- α-carbon tetrafluoride (space group C2/c, no. 15), at 4 GPa: r²SCAN+D4 average volume per atom 10.1 Å³ per atom [expt.: CF4 (C2/c) at ambient pressure: volume = 13.32 Å³/atom (diffraction)]
- tetragonal InZnPt₂Sr (space group I-4m2, no. 119): r2SCAN average volume per atom 21.4 Å³ per atom
- monoclinic NpSc₂Li₃S₆ (space group C2/m, no. 12): r2SCAN average volume per atom 19.2 Å³ per atom
- monoclinic Li₂HPO₃·H₂O (space group P2₁/c, no. 14): r²SCAN+rVV10 average volume per atom 9.3 Å³ per atom
- rhombohedral BaGe₂I₆ (space group R-3m, no. 166): rVV10 average volume per atom 40.6 Å³ per atom
- tetragonal Ga₂Co₅Mn (space group I4/mmm, no. 139): r2SCAN average volume per atom 11.6 Å³ per atom
- tetragonal AuRu₂Zr (space group P4/mmm, no. 123): r2SCAN average volume per atom 15.9 Å³ per atom
- trigonal CrBaPO₆ (space group P312, no. 149): MACE-MPA-0 (machine-learned potential) average volume per atom 13.3 Å³ per atom